Simulation summary

crystal  symmetry  case  method  remark  result  expt.
ZnTi(BO3)2  P21/c  Nb on Ti's site  HSE  -  (+1/0) charge transition level above the VBM 3.12 eV; (+1/0) charge transition level below the CBM 1.27 eV  -
C12H32Cl2MgN4O6  No. 2  -  r2SCAN+rVV10  -  absolute value of eQV_zz/h at the chlorine nucleus 4.74 MHz; position of the highest-frequency peak in the chlorine NQR spectrum 2.50 MHz  -
C in place of Si at the interface of NiSi(100) on Si(111)  -  1.3×10¹⁴ per cm²  HSE  another sort of site lies lower; an idealized interface; the same calculation in r2SCAN failed its lab check  Schottky barrier height for electrons, φBn 0.55 eV; Schottky barrier height for holes 0.60 eV  -
η-AuSn4  Ccce  -  r²SCAN  -  cell volume per atom 25.5 Å³/atom  AuSn4 (Aea2): volume = 24.84 Å³/atom (diffraction)
Ba2Pd5As4  Fmmm  -  r²SCAN  -  main component Vzz of the EFG tensor at Ba 9.68 ×10²¹ V/m²; barium electric field gradient (EFG) asymmetry parameter 0.35; absolute value of eQV_zz/h at the barium nucleus 55.3 MHz; position of the highest-frequency peak in the barium NQR spectrum 28.2 MHz; main component Vzz of the EFG tensor at As 4.08 ×10²¹ V/m²; arsenic electric field gradient (EFG) asymmetry parameter 0.66  -
InBi  No. 129  -  r2SCAN+rVV10  -  absolute value of eQV_zz/h at the bismuth nucleus 68.3 MHz; position of the highest-frequency peak in the bismuth NQR spectrum 11.4 MHz  -
Pd5AgAu2  No. 55  -  r²SCAN  -  imaginary part of the dielectric constant due to interband transitions at 3 eV 10; imaginary part of the dielectric constant due to interband transitions at 5 eV 4.8  -
EuNb2V2O11  No. 166  -  r2SCAN+U  -  ⟨μ_spin(Eu)⟩ including induced moments 6.99 μB  -
CuMnSe4  No. 14  -  HSE  -  calculated bandgap 0.00 eV  -
BaNb2Xe5F22  No. 69  -  r²SCAN  -  main component Vzz of the EFG tensor at Ba 6.38 ×10²¹ V/m²; barium electric field gradient (EFG) asymmetry parameter 0.13; absolute value of eQV_zz/h at the barium nucleus 36.4 MHz; position of the highest-frequency peak in the barium NQR spectrum 18.2 MHz; main component Vzz of the EFG tensor at Nb 3.28 ×10²¹ V/m²; niobium electric field gradient (EFG) asymmetry parameter 0.00  -
Y4NiIn  No. 216  -  r²SCAN  -  modulus of elasticity in shear 25.1 GPa; elastic modulus 66.0 GPa; Poisson's ratio (μ) 0.32; density 5.58 g cm⁻³; bulk modulus (K) 60.4 GPa; universal anisotropic index 0.18  -
BaGa4O7  No. 31  nitrogen at the oxygen position (N(O)), site 4b at 0.23 0.85 0.36  r2SCAN with HSE06 band edges  -  emission FWHM at 300 K for electron capture in charge state 0 0.70 eV  -
AlGeO3  No. 162  hole transport  r2SCAN+SOC  -  absolute Seebeck coefficient S(T = 300 K) at doping level N = 1e+18 cm⁻³ 495 μV/K; absolute Seebeck coefficient S(T = 300 K) at doping level N = 1e+19 cm⁻³ 300 μV/K; absolute Seebeck coefficient S(T = 300 K) at doping level N = 1e+20 cm⁻³ 129 μV/K; absolute Seebeck coefficient S(T = 300 K) at doping level N = 1e+21 cm⁻³ 63 μV/K  -
Ba6SnNb4O18  R-3m  -  r²SCAN  -  modulus of elasticity in shear 66 GPa; elastic modulus 169 GPa  -
w-BAs  -  -  r²SCAN  -  density 5.197 g cm⁻³; mean nearest-neighbour (NN) spacing 2.067 Å; lattice parameter a 3.367 Å; lattice parameter c 5.578 Å; average distance between As and its 4 nearest neighbours 2.072 Å  BAs (zincblende, F-43m): density = 5.22 g/cm³ (300 K)
YGe4  No. 164  -  r²SCAN  -  incompressibility 74 GPa  -